First-principles data

When Ni2InRuO6 (R3) is calculated with r2SCAN+U, the atomic volume is 10.8 Å^3/atom.
When Ir2P (diiridium phosphide) (Fm-3m) is calculated with r2SCAN, the atomic volume is 14.2 Å^3/atom. As measured, it has a volume of 14.19 Å³/atom (diffraction).
When NiCr2O4 (nickel(II) chromite) (Imma) is calculated with r2SCAN, the atomic volume is 10.2 Å^3/atom. Experiment gives NiCr2O4 (I41/amd) a volume of 10.07 Å³/atom (diffraction).
When Hg3AsTe4I (P63mc) is calculated with HSE06+D3, the atomic volume is 31.2 Å^3/atom.
We ran r2SCAN on Re4CoOs3 (Amm2) and found that its atomic volume is 13.9 Å^3/atom.
When K2PtP2 (Cmcm) is calculated with r2SCAN+rVV10, the atomic volume is 25.7 Å^3/atom.
We ran r2SCAN+D4 on C5H2N3Cl (Cm) and found that its atomic volume is 12.9 Å^3/atom.
We ran r2SCAN+D3(BJ) on sphalerite (zinc(II) sulfide) and found that its atomic volume is 19.2 Å^3/atom. Measurements on it find a volume of 19.09 Å³/atom (diffraction).
When Al2PN (R3m) is calculated with r2SCAN, the atomic volume is 15.0 Å^3/atom.
We ran PBE on LaHgTl (P6_3mc) and found that its atomic volume is 29.1 Å^3/atom.
We ran r2SCAN+rVV10 on MgInGaTe4 (I-4) and found that its atomic volume is 33.9 Å^3/atom.
We ran r2SCAN on Co8H (R-3m) and found that its atomic volume is 9.9 Å^3/atom.
We ran r2SCAN+rVV10 on Mg2Al2Se5 (C2) and found that its atomic volume is 25.2 Å^3/atom.
When VRe6B3 (P6_3mc) is calculated with r2SCAN, the atomic volume is 11.7 Å^3/atom.
When W2Al (I4/mmm) is calculated with PBE, the atomic volume is 15.8 Å^3/atom.
We ran r2SCAN on K2Pb2S3 (I2_13) and found that its atomic volume is 32.1 Å^3/atom.
We ran SevenNet-l3i5 (machine-learned potential) on Hf4Co7Ge6 (Im-3m) and found that its atomic volume is 14.2 Å^3/atom.
When Rh2PtIn (I4/mmm) is calculated with r2SCAN, the atomic volume is 15.5 Å^3/atom.
We ran MACE-MPA-0 (machine-learned potential) on Hf2SnSiO8 (Imm2) and found that its atomic volume is 11.5 Å^3/atom.
We ran BLYP on CdO (cadmium monoxide) (Fm-3m) and found that its atomic volume is 14.2 Å^3/atom. Experiment gives it a volume of 12.94 Å³/atom (diffraction).
When antifluorite dimagnesium silicide (+1.5% uniaxial strain along [001]) is calculated with r2SCAN+rVV10, the atomic volume is 21.2 Å^3/atom. In the lab, unstrained Mg2Si (Fm-3m) shows a volume of 21.22 Å³/atom (diffraction).
We ran PBE on GaAlAsSb (R3m) and found that its atomic volume is 26.7 Å^3/atom.
We ran r2SCAN+rVV10 on CsGaSbBr7 (Pnma) and found that its atomic volume is 35.0 Å^3/atom.
We ran r2SCAN on Rb2Ba3O3F2 (I4/mmm) and found that its atomic volume is 21.6 Å^3/atom.